## Ag5Te6 (C2/m)
r2SCAN+rVV10 results
states at the Fermi level per eV per atom of its element (Ag 4d): 0.15
states at the Fermi level per eV per atom of its element (Te 5s): 0.010
states at the Fermi level per eV per atom of its element (Te 5p): 0.85

## Cu₂AgZn (Pmmn)
r²SCAN results
mean interband ε2 from 800 to 2500 nm: 19

## TiTaCuC (R3m), constrained to the TiTaAuC lattice
TM results
density of states within about 0.2 eV of the Fermi level: 0.529 states/eV per atom
mean Fermi velocity: 2.421 10⁵ m/s

## Sc₂FeAlC (P4/mmm)
r²SCAN results
shear modulus: 78.6 GPa
Young's modulus: 191 GPa
Poisson ratio: 0.22
density: 3.95 g/cm³
hydrostatic bulk modulus: 112 GPa
universal anisotropy index: 0.74

## K₃Nb₃O₆(BO₃)₂ (P31m), negative charge carriers (e⁻)
r2SCAN + SOC results
highest power factor over relaxation time (with a coefficient of at least 100 microvolt per K, 300 K): 4.3 ×10¹⁰ W/(m K² s)

## α-AgGaO₂, negative charge carriers (e⁻)
r2SCAN + SOC results
remark: The undoped crystal's own electrons and holes change the coefficient by 10 μV/K or more up to 10¹⁸ per cm³ at 900 K, and the second set's often at heavier doping and lower temperature too. Those values hang on the gap, and on giving electrons and holes the same relaxation time. r2SCAN usually makes a gap too narrow. HSE06 gives these bands a gap of 2.01 eV
highest power factor over relaxation time (300 K): 2.6 ×10¹⁰ W/(m K² s)
highest power factor over relaxation time (600 K): 7.4 ×10¹⁰ W/(m K² s)
highest power factor over relaxation time (900 K): 13 ×10¹⁰ W/(m K² s)

## half-Heusler NbCoSn, (111) slab, spin-restricted
r²SCAN results
remark: may be polar
surface energy: 2.17 J/m²

## HgSO4 (Pmn21)
HSE results
lattice constant a: 6.553 Å
lattice constant b: 4.888 Å
lattice constant c: 4.933 Å
measured: a = 6.581, b = 4.785, c = 4.821 Å (diffraction, on the paper's own axes)

## CO₂-III
HSE06+D3 results
electron effective mass: 0.71 electron masses

## ZrCoP (Pnma), hole carriers
r2SCAN + SOC results
remark: The undoped crystal's own electrons and holes change the coefficient by 10 μV/K or more up to 10²¹ per cm³ at 300 K, up to 10²¹ at 600 K and up to 10²¹ at 900 K, and the second set's often at heavier doping and lower temperature too. Those values, of which some even have their sign reversed, hang on the overlap, and on giving electrons and holes the same relaxation time. r2SCAN can close a real gap. HSE06 gives these bands no gap
Seebeck coefficient at 600 K (doping 1e+18 per cm³): -24 μV/K
Seebeck coefficient at 600 K (doping 1e+19 per cm³): -24 μV/K
Seebeck coefficient at 600 K (doping 1e+20 per cm³): -18 μV/K
Seebeck coefficient at 600 K (doping 1e+21 per cm³): 33 μV/K

## matlockite-type CaHCl, temperature: 600 K
r²SCAN results
median free path (heat carriers): 3.1 nm
median speed (heat carriers): 2.9 km/s
median lifetime (heat carriers): 1.1 ps

## Mn₂S₃ (P3̄1c)
r²SCAN results
magnetic moment: 0.00 μB per atom

## hexagonal SrAl₂O₄ (P6₃), temperature: 300 K
r²SCAN results
lattice thermal conductivity (a): 1.4 W/(m K)
lattice thermal conductivity (b): 1.4 W/(m K)
lattice thermal conductivity (c): 2.0 W/(m K)

## MoS₂ (R3̄m)
PBEsol+DMFT results
largest lasting moment of a d shell in the paramagnet: 0.124 μB
largest instantaneous moment of a d shell: 1.762 μB
mass enhancement of the quasiparticles: 1.086

## C₁₀H₁₂N₂O₇ (P1)
HSE results
computed least direct gap: 4.44 eV
computed band gap with spin-orbit coupling: 4.33 eV

## Li₂CoTi₄O₄(PO₄)₄ (P1)
r2SCAN+U results
volume: 11.1 Å³ per atom

## CsHS (P2₁/m), biaxially strained by -0.5% in the (010) plane
HSE results
computed smallest direct gap: 4.270 eV

## crystalline Pd in contact with a-Al₂O₃, with 4.5 O/nm² at the interface
r2SCAN with HSE06 band edges results
remark: a learned potential made the glass; doubtful
hole barrier: 2.465 eV

## Ge₉Sb₈Te₇₀.₅Se₁₂.₄ glass
r2SCAN+D3 results
remark: a learned potential made the glass
formation energy: 0.034 eV/atom

## ZnSc₂S₄ (Fd3̄m), zinc-site aluminum (AlZn), at the allowed chemical potentials that minimize its formation energy
r2SCAN with HSE06 band edges results
remark: Its formation energy is below zero at every Fermi level, so either the crystal takes up this defect in bulk, or a competing phase that would limit it isn't listed
formation energy with Fermi level in mid gap: -1.04 eV

## Fe₃Co (P4/nmm)
r²SCAN results
mean Bader charge (Fe): 0.09 e
mean Bader charge (Co): -0.26 e

## LiSrBS3 (Pnma), holes
r2SCAN + SOC results
Seebeck coefficient at 900 K (doping 1e+18 per cm³): 782 μV/K
Seebeck coefficient at 900 K (doping 1e+19 per cm³): 583 μV/K
Seebeck coefficient at 900 K (doping 1e+20 per cm³): 385 μV/K
Seebeck coefficient at 900 K (doping 1e+21 per cm³): 184 μV/K

## FeSnAl (I4mm)
PBEsol+DMFT results
largest lasting moment of a d shell in the paramagnet: 0.869 μB
largest instantaneous moment of a d shell: 1.827 μB
mass enhancement of the quasiparticles: 2.836

## Zr2VN2 (C2/m)
MS-PBEl results
computed band gap: 0.00 eV